Calculations on Ba2ZnH6 (P-3m1, #164) (biaxially strained by +2.4% in the (0001) plane) with DSH yield a calculated Eg (direct) of 3.270 eV.
Calculations on Li2SnSTe2 (P3m1, #156) with HSE yield an E_f of -0.58 eV atom⁻¹.
With r²SCAN+U, we obtain for Ag3FeF7 (Cmmm) a fractional change in magnetic moment per fractional change in volume of -0.09 and a B of 66.8 GPa.
Calculations on interstitial Y in YAG (Y3Al5O12) (Ia-3d) with HSE yield an ε(3+/2+) − Ev of 5.17 eV and an Ec − ε(3+/2+) of 1.13 eV.
Calculations on IrVI6 (P-31m, #162) with r²SCAN+U+rVV10 shifted to the HSE06 gap yield a calculated energy difference ΔE (absorption onset minus band gap) of 0.10 eV, an optical absorption edge at 10 μm⁻¹ (direct transitions only) of 1.92 eV, a direct-transition absorption coefficient α(589 nm) of 6.2 per μm and an ideal PCE at 0.5 μm absorber thickness (direct transitions only) of 25.2 %.
With DFT-LDA, we obtain for LaBiAl2O6 (Imm2, #44) (+3% uniaxial deformation along [100]) a V/N of 10.8 Å3/atom.
With r²SCAN+rVV10, we obtain for HgSe (Pnma, #62) a modulus of rigidity of 7.6 GPa, an elastic modulus of 20.7 GPa, a Poisson's ratio of 0.36, a density of 8.48 g/cm3, a B of 23.2 GPa and an elastic anisotropy (universal index) of 3.8. In the lab, HgSe (F-43m) shows a shear modulus of 14.8 GPa (isotropic average of measured elastic constants), a Poisson's ratio of 0.361 (isotropic average of measured elastic constants) and a bulk modulus of 48.3 GPa. In the lab, HgSe (tiemannite, F-43m) shows a density of 8.266 g/cm³.
Calculations on Ga7AlTe4Se4 (P3m1, #156) with DFT-LDA yield a calculated energy gap between occupied and unoccupied states of 0.093 eV.
With DFT-LDA, we obtain for Cs2ZnF5 (P4/mmm, #123) a minimum optical phonon frequency ω_min at the Γ point (imaginary modes negative) of 64.93 cm⁻¹.
Calculations on KAgMg2Cl6 (C2/c, #15) with r²SCAN+rVV10 yield an average K Bader charge of 0.86 e, an average Ag Bader charge of 0.60 e, an average Mg Bader charge of 1.72 e and an average Cl Bader charge of -0.82 e.
Calculations on TaMnIrAl (F-43m) (at 600 K) with r²SCAN yield a median MFP of heat-carrying phonons of 52 nm, a median group velocity vg of the heat carriers of 2.9 km/s and a median relaxation time of heat-carrying phonons of 16 ps.
Calculations on α-PbO2 (Pbcn) with r²SCAN yield a V/N of 13.7 Å3/atom. As measured, it has a volume of 13.49 Å³/atom (diffraction).
With r²SCAN with HSE06 band edges, we obtain for antisite N on the Si sublattice (N_Si) in wurtzite-derived ZnSiN2 a number of unpaired electrons (q = +1) of 0.00, a number of unpaired electrons (q = 0) of 1, a number of unpaired electrons (q = -1) of 0.00, a number of unpaired electrons (q = -2) of 1 and a number of unpaired electrons (q = -3) of 0.00.
With r²SCAN with spin–orbit coupling, we obtain for Mn3FeO8 (P63mc, #186) a total spin magnetisation (μ₀M_spin) of 0.38 T.
With r²SCAN with spin–orbit coupling, we obtain for Ag2CdSiTeS3 (Cm) (remark: The undoped crystal's own electrons and holes change the coefficient by 10 μV/K or more up to 10¹⁸ per cm³ at 900 K, and the second set's often at heavier doping and lower temperature too. Those values hang on the gap, and on giving electrons and holes the same relaxation time. r2SCAN usually makes a gap too narrow. HSE06 gives these bands a gap of 1.49 eV) an intrinsic conductivity per unit relaxation time (σ/τ) at T = 600 K of 0.00052 ×10¹⁸ per Ω m s and an intrinsic conductivity per unit relaxation time (σ/τ) at T = 900 K of 0.021 ×10¹⁸ per Ω m s.
With r²SCAN, we obtain for CrAu5 (C2/m, #12) a zz component of the Cr electric-field-gradient tensor in its principal axis system of 0.55 ×10²¹ V/m², an asymmetry parameter η of the Cr EFG tensor of 0.24, a Cr quadrupolar coupling magnitude of 2.00 MHz and a highest NQR transition frequency for Cr of 1.01 MHz.
Calculations on BaSrH2Se (Cmcm, #63) with r²SCAN yield a CBM effective mass of 0.47 m_0.
With MACE-MPA-0 (machine-learned potential), we obtain for La3ScAl5Ga6 (F222, #22) a K0 of 76 GPa.
With M06-SX, we obtain for BaMnSn (P4/nmm, #129) a calculated band gap of 0.19 eV.
Calculations on Ba2Pd2Ga3 (C2/m) with r²SCAN (remark: metallic, and in good metals electrons carry most of the heat) yield a Pugh ratio (K/G) of 2.62, a longitudinal sound velocity vL of 3.60 km/s, a transverse elastic wave velocity vt of 1.81 km/s, a Debye velocity of 2.03 km/s, a characteristic Debye temperature Θ of 210 K and a minimum lattice thermal conductivity of 0.48 W m⁻¹ K⁻¹.
Calculations on GdCdGa (P-62m) with r²SCAN yield a product of resistivity and electron mean free path along the least favourable axis of 238 ×10⁻¹⁶ Ω m².
With r²SCAN, we obtain for ordered SrGe0.5Si0.5 (P21/m, #11) a V/N of 28.2 Å3/atom.
Calculations on infinite-layer SrFeO2 (P4/mmm, #123) with HSE yield a maximum absolute site-projected moment within Fe spheres of 3.42 Bohr magnetons. Experimentally, it has an ordered moment of 3.6 μB (for Fe, at 10 K, by neutron diffraction, on a powder).
With HSE, we obtain for chalcopyrite LiInTe2 (I-42d, #122) a calculated smallest direct gap of 2.32 eV. Experimentally, it has a band gap of 1.5 eV (tetragonal, direct).
With r²SCAN+U, we obtain for C15 EuPt2 an average spin moment ms per Eu site including the moments it induces of 7.17 Bohr magnetons.
Calculations on Ag6As2O6SeS (R3, #146) with TASK yield a CBM effective mass of 0.32 m_0.
Calculations on Co2Nb2O7 (C2/m, #12) with r²SCAN+U yield a Nb quadrupolar coupling magnitude of 29.1 MHz and a highest NQR transition frequency for Nb of 4.75 MHz.
Calculations on a neutral Rb vacancy (V_Rb) in Rb2TcF6 (P-3m1, #164) (27-atom cell, chemical potentials of the pure elements) with r²SCAN yield a formation enthalpy of 3.88 eV.
Calculations on Mg at the Y position (Mg_Y) in CaYCuTeSe2 (Cmcm, #63) with r²SCAN+rVV10 with HSE06 band edges yield an acceptor ionization energy (0/-) of 0.03 eV and an Ec − ε(0/-) of 1.44 eV.
With r²SCAN, we obtain for RbBa4Nb13O22 (I4mm, #107) an average surface energy γ_avg of the Wulff particle of 0.65 J/m², a flatness of the equilibrium crystal shape of 3.91 and a formation energy E_f of 5 nm NPs of -2.586 eV atom⁻¹.
Calculations on the K2PdF4(110) surface (C2/m, #12) (d_slab = 5.0 Å) with HSE yield a surface formation energy of 0.30 J/m².
With r²SCAN+rVV10, we obtain for Ti2TeS6 (C2/m, #12) a Pugh ratio (K/G) of 1.72, a longitudinal sound velocity vL of 4.28 km/s, a transverse elastic wave velocity vt of 2.45 km/s, a Debye velocity of 2.72 km/s, a characteristic Debye temperature Θ of 291 K and a minimum lattice thermal conductivity of 0.66 W m⁻¹ K⁻¹.